First-principles data

mercury beryllium sulfide HgBeS₂ [Pna2₁], europium at the mercury position, defect formation energy minimized over growth conditions | r2SCAN with HSE06 band edges | formation energy with Fermi level in mid gap: 1.01 eV
lithium monoarsenide [P2₁/c] | DFT (r2SCAN) | elastic constant (C11): 57.5 GPa | elastic constant (C12): 24.1 GPa | elastic constant (C13): 22.5 GPa | elastic constant (C22): 79.7 GPa | elastic constant (C23): 15.1 GPa | elastic constant (C33): 55.5 GPa
Cmcm InBr(010) on Fd-3m Si(111) | r2SCAN+rVV10 with HSE06 band edges | valence offset (film less substrate): 0.0792 eV | conduction offset (film less substrate): 0.269 eV
cesium tin chloride Cs₃Sn₂Cl₇ [I4/mmm] | r2SCAN+rVV10 | band centre from the valence band top (filled shells, Cl 3p): -3.95 eV
Y6As2PS3 [P-1], C substituting for S (site 2 of 2), 1 in 9 | DFT (r2SCAN) | substitution energy: 3.4 eV
magnesium yttrium manganese boride MgY₂MnB [P4/mmm] | DFT (r2SCAN) (remark: doubtful: the average over energy may be far from the value at the Fermi level itself, and can even change the other way) | density of states within about 0.4 eV of the Fermi level: 0.433 states/eV per atom
Mg₆Rh₅Zn intermetallic [Immm] | DFT (r2SCAN) | interband ε2 (0.5 eV): 62 | interband ε2 (0.75 eV): 34 | interband ε2 (1 eV): 28 | interband ε2 (1.25 eV): 30 | interband ε2 (1.5 eV): 28 | interband ε2 (2 eV): 18
Zr4RuCu [Cmmm] | DFT (r2SCAN) | volume: 19 Å³ per atom
Sr₂CaPt intermetallic [Pnma] | DFT (r2SCAN) | states at the Fermi level per eV per atom of its element (Sr 4d): 0.60 | states at the Fermi level per eV per atom of its element (Ca 3d): 0.43 | states at the Fermi level per eV per atom of its element (Pt 5d): 0.10
titanium gallium phosphide Ti₆GaP₂ [P6̄2m] | DFT (r2SCAN) | width of hyperbolic range: 0.00 eV | mean interband ε2 from 800 to 2500 nm: 38
GaOF [Pmmn] | r2SCAN + SOC | valence spin splitting: 0.00 meV | valence spin splitting coefficient α: 0.00 eV Å | conduction spin splitting: 0.00 meV | conduction spin splitting coefficient α: 0.00 eV Å
Mo2BC [Cmcm] | DFT (r2SCAN) | states at the Fermi level per eV per atom of its element (Mo 4d): 0.63 | states at the Fermi level per eV per atom of its element (B 2p): 0.075 | states at the Fermi level per eV per atom of its element (C 2p): 0.077
Ca₂MgPd₆ intermetallic [Fm3̄m] | DFT (r2SCAN) | formation energy: -0.5 eV per atom
K2MgCoH6 [P-3m1], at 2.5 GPa | r2SCAN+rVV10 | density of states within about 0.2 eV of the Fermi level: 0.288 states/eV per atom
fergusonite holmium niobate, calculated at 300 K | DFT (r2SCAN) | lattice thermal conductivity: 5.0 W/(m K) | isotopically pure lattice thermal conductivity: 5.0 W/(m K) | lattice thermal conductivity in 100 nm grains: 3.8 W/(m K) | lattice thermal diffusivity: 1.9 mm²/s | isochoric heat capacity: 2.60 MJ/(m³ K) | heat capacity weighted anharmonic linewidth percent of frequency: 2.4
CsPuTeO₆ [Imma] | DFT (r2SCAN) | energy above hull: 0.0 meV/atom | cohesive energy: 4.65 eV/atom | density: 6.48 g/cm³ | formation energy with spin-orbit coupling: -2.103 eV/atom
C14H20Cl2N2Na2O7S2 [C2] | r2SCAN+rVV10 | energy above hull: 270 meV/atom | cohesive energy: 4.42 eV/atom | density: 1.72 g/cm³
chalcopyrite NaPN₂ [I4̄2d] | DFT (r2SCAN) | volume: 11 Å³ per atom [experiment: volume = 10.78 Å³/atom (diffraction)]
tungsten digermanide [I4/mmm], dilute Zr impurity | DFT (r2SCAN) (remark: it replaces W) | heat of solution at saturation: 0.68 eV | change of volume: 8.2 Å³ per solute atom
Ti5WSb2 [P-4m2] | DFT (r2SCAN) | formation energy: -0.3 eV per atom
Ba₂CuAu₃Sn₄ intermetallic [P4̄m2] | DFT (r2SCAN) | permittivity at 633 nm (ε1): -3.0 | permittivity at 633 nm (ε2): 12
palladium boride Pd₃B [Imm2] | DFT (r2SCAN) | reflectance (450 nm): 51 % | reflectance (550 nm): 57 % | reflectance (633 nm): 64 % | reflectance (650 nm): 64 %
Eu3GdV4O16 [C222] | DFT (r2SCAN) | field gradient Vzz (Gd): 5.38 ×10²¹ V/m² | field gradient's asymmetry (Gd): 0.29 | quadrupole coupling size (Gd): 165 MHz | highest NQR line (Gd): 83.7 MHz
Ba₂TeSe [R3̄m] | r2SCAN+rVV10 | field gradient Vzz (Ba): 0.26 ×10²¹ V/m² | field gradient's asymmetry (Ba): 0.00 | quadrupole coupling size (Ba): 1.50 MHz | highest NQR line (Ba): 0.751 MHz | field gradient Vzz (Te): 2.44 ×10²¹ V/m² | field gradient's asymmetry (Te): 0.00